Simulation summary

Crystal & Symmetry & Theory & Average volume per atom [A^3/atom] & experiment \\
\hline
TaB & I41/amd & DFT (r2SCAN) & 11.2 & TaB (Cmcm): volume 11.21 Å³/atom (diffraction) \\
CaPd$_9$In$_2$ & P4/mmm & DFT (r2SCAN) & 16.4 & - \\